| Crystal | Symmetry | Method | Bulk modulus [GPa] | observed |
|---|---|---|---|---|
| V2MoGe6 | C222 | r²SCAN | 146 | - |
| Ga5Mn2Ti | I4/mmm | r²SCAN | 97 | - |
| Mg2Ca4Sr | Cmmm | r²SCAN | 19 | - |
| PtCoLa2O6 | P2_1/c | r2SCAN+U | 168 | - |
| Al2ZnSiN4 | I-42m | optPBE-vdW | 193 | - |
| Cu4YSi2 | P4_2/mnm | r²SCAN | 129 | - |
| Ti3ScN4 | Cmmm | r²SCAN | 274 | - |
| MnGdCsSe3 | Cmcm | r2SCAN+rVV10 | 27 | - |
| Cr2OSe | P2_1/m | r²SCAN | 89 | - |
| Ba2Ni2O5 | R32 | r2SCAN+U | 71 | - |
| Ti3MoCo2Cu2 | P4mm | GGA-PBEsol | 183 | - |
| Ru2MgBaGe2 | P4mm | r²SCAN | 58 | - |
| Nb4Rh4As3P | Pm | r²SCAN | 219 | - |
| Al4Zn3BeSb4Te4 | R3m | r2SCAN+rVV10 | 54 | - |
| Zn2TeSe | I-42d | r²SCAN | 57 | - |
| Sc5Rh4Zn | P4/mmm | r²SCAN | 130 | - |
| MgZn5CdS7 | Cm | MACE-MPA-0 (machine-learned potential) | 65 | - |
| ThLuCaB3N6 | P-1 | r²SCAN | 157 | - |
| Bi2ZrBa | R-3m | r2SCAN+rVV10 | 50 | - |
| Pt5Ba12As | C2/m | r2SCAN+rVV10 | 16 | - |
| VO2 | I4/m | r2SCAN+U | 148 | VO2 (monoclinic M1, P21/c): bulk modulus 194 GPa (single crystal, 300 K, single-crystal XRD equation of state) |
| Ta2AsP3 | P1 | GGA-PBEsol | 168 | - |
| AgNi5 | Pmmm | MACE-MPA-0 (machine-learned potential) | 170 | - |
| Nd3Co4Sn13 | Pm-3n | r²SCAN | 88 | - |
| Cu2CeBa2Te5 | C2/m | r2SCAN+rVV10 | 40 | - |
| Sc5AgS8 | F-43m | PET-MAD-S 1.6 (machine-learned potential) | 72 | - |
| Ga2In2Au4Ca3 | P-3m1 | r²SCAN | 62 | - |
| AlFe3Hf2 | R-3m | r²SCAN | 138 | - |
| InPS4 | C2/m | r2SCAN+rVV10 | 27 | - |
| NaCu3Mn4O12 | Im-3 | r²SCAN | 233 | - |
| Sn4Co8Y3 | P6_3mc | r²SCAN | 111 | - |
| Ga2In2Sr | I4/mmm | r²SCAN | 50 | - |